Simulation summary

compound; symmetry; system; theory; remark; result; observed
Ba3Cd2Sb4; C2/m; -; r2SCAN+rVV10; -; volume 35 Å³/atom; volume = 34.31 Å³/atom (120 K, diffraction)
rhombohedral GaFe₃Mg₂; R3̄m; -; LDA; -; formation energy 0.0 eV/atom; -
rhombohedral Nb₄GaTe₈; R3m; -; r2SCAN+rVV10; -; "electrons per atom (filled shells, Ga 4s) 1.2; band centre from the valence band top (filled shells, Ga 4s) -7.09 eV; electrons per atom (filled shells, Ga 4p) 1.9; electrons per atom (filled shells, Nb 4d) 4.3; band centre from the valence band top (filled shells, Nb 4d) -2.05 eV; electrons per atom (filled shells, Te 5s) 1.7"; -
orthorhombic ErCo(CN)₆·4H₂O; Cmcm; -; r2SCAN+rVV10; -; "shear modulus 16.2 GPa; Young's modulus 43.4 GPa; Poisson ratio 0.34; density 2.53 g/cm³; hydrostatic bulk modulus 44.3 GPa; universal anisotropy index 0.51"; -
cubic Al₂Fe₆B; Fm3̄m; -; r2SCAN + spin-orbit coupling; -; orbital moments (spins along a, Fe) 0.052 μB; -
hexagonal Cr₃Hf₂Si; P6₃/mmc; -; r2SCAN; -; "unscreened plasma energy of free electrons 2.16 eV; lowest plasmon 19.23 eV; sunlight absorbed by an opaque piece 40 %; daylight through a 10 nm film 17 %; mean interband ε2 from 800 to 2500 nm 47"; -
triclinic C₉H₁₀N₄S₂; P1̄; N vacancy, site 2i at 0.39 0.29 0.87; r2SCAN+rVV10 with HSE06 band edges; -; "transition level above valence band (+1/0) 0.84 eV; transition level below conduction band (+1/0) 3.36 eV; transition level above valence band (0/-1) 1.32 eV; transition level below conduction band (0/-1) 2.88 eV"; -
SrPbFeTaO6; F-43m; -; PBEsol; not the ground state; volume 13 Å³/atom; -
BaMgGaSn2; I-4m2; (100) surface, 7.0 Å film; MS0; -; density of states within about 0.2 eV of the Fermi level 0.450 states/eV per atom; -
MgAl2Se4; R-3m; -; r2SCAN+rVV10 with HSE06 band edges; -; "p type limit above valence band 0.65 eV; n type limit below conduction band 0.44 eV"; -
tetragonal Sc₃MgS₄; I4/mmm; -; r2SCAN; -; "unscreened plasma energy of free electrons 4.71 eV; least unscreened plasma energy over polarisations 2.42 eV; lowest plasmon 2.48 eV; width of clear window above plasmon 1.27 eV; plasmonic quality −ε1/ε2 at 633 nm 1.7; sunlight absorbed by an opaque piece 38 %"; -
trigonal Mn₂CaO₃; P3̄m1; -; r2SCAN+U; -; volume 12 Å³/atom; -
tetragonal ZrSiO₄ (zirconium silicate); I4₁/amd; O self-interstitial, in the growth that favours it most; r2SCAN with HSE06 band edges; further charges may be stable; "formation energy with Fermi level at valence band top (charge +2) 2.48 eV; formation energy with Fermi level at valence band top (charge +1) 2.71 eV; formation energy with Fermi level at valence band top (charge 0) 3.68 eV; formation energy with Fermi level at valence band top (charge -1) 6.77 eV; formation energy with Fermi level at valence band top (charge -2) 9.84 eV"; -
La2PtAl3; R-3m; -; r2SCAN; -; states at the Fermi level 0.46 per eV per atom; -
CaY4S7; Cm; -; r2SCAN; -; formation energy -2.4 eV/atom; -
Cs2SnCl2At2; I4/mmm; at 2 GPa; mTASK; -; hole mass (harmonic mean over directions) 0.266 m_e; -
rock salt scandium antimonide; Fm3̄m; -; r2SCAN; -; "electron phonon coupling lambda 0.10; three lowest branches share of lambda 32 %; superconducting temperature 0.00 K; superconducting temperature anisotropic 0.00 K; Sommerfeld coefficient with phonon enhancement 0.74 mJ/(K² mol of formula units); states of both spins at Fermi level 0.14 per eV per atom"; -
monoclinic Sr₂GeF₈; C2/m; -; r2SCAN; -; "nearest neighbours (Ge–F) 1.76 Å; nearest neighbours (Sr–F) 2.39 Å"; -
trigonal V₂TiCl₆; P3̄1m; -; r2SCAN+U+rVV10, by a search for non-collinear orders; -; net moment with spins free to turn 4.00 μB per formula unit; -
chalcopyrite MgGeSb₂; -; -; perturbation theory (r2SCAN); -; electronic permittivity, as AMSET was given it 13.0; -
monoclinic Cr₅KTe₈; C2/m; -; r2SCAN+rVV10; -; elastic constant (C46) 5.5 GPa; -
tetragonal InNaGeS₄; I4̄; -; WC; -; formation energy -0.7 eV/atom; -
Zr2Co3Pt; R-3m; -; r2SCAN; -; "field gradient's asymmetry (Zr) 0.00; field gradient Vzz (Co) 3.41 ×10²¹ V/m²; field gradient's asymmetry (Co) 0.63"; -
triclinic Ba₉Nb₂OCN₁₀; P1̄; -; the Bethe-Salpeter equation (on r2SCAN's bands); -; "binding energy of the lowest singlet exciton by the Bethe-Salpeter equation 0.389 eV; height of the lowest singlet exciton above the lowest triplet 93.7 meV; separation of the lowest singlet from the first that isn't dark 8 meV"; -
orthorhombic Pd₅CaGe₂; Immm; -; r2SCAN; -; "quadrupole coupling size (Ge) 41.6 MHz; highest NQR line (Ge) 6.92 MHz"; -
orthorhombic PtRb₂TeS; Imm2; -; HSE06; -; theoretical band gap 2.0 eV; -
trigonal LiGeSbSe₃; P3m1; -; HSE06; -; theoretical band gap 1.0 eV; -
tetragonal Mg(BH₄)₂ (magnesium borohydride); P4₂nm; -; r2SCAN shifted to the HSE06 gap; -; "refractive index at 589 nm (across c) 1.63; refractive index at 589 nm (along c) 1.62"; -
orthorhombic RuNb₃; Cmcm; -; r2SCAN; -; "field gradient Vzz (Ru) -4.21 ×10²¹ V/m²; field gradient's asymmetry (Ru) 0.02; quadrupole coupling size (Ru) 46.8 MHz; highest NQR line (Ru) 14.0 MHz"; -
BiP3O9; P21/c; at 600 K; r2SCAN; -; "median free path (heat carriers) 6.1 nm; median speed (heat carriers) 2.0 km/s"; -
orthorhombic CuLuSrTeSe₂; Cmcm; -; r2SCAN+rVV10; -; "mean Bader charge (Sr) 1.51 e; mean Bader charge (Lu) 1.88 e; mean Bader charge (Cu) 0.19 e; mean Bader charge (Te) -1.08 e; mean Bader charge (Se) -1.25 e"; -
amorphous Hf59Al36Zr5 oxide; -; -; r2SCAN; a learned potential made the glass; static dielectric constant 15.963; -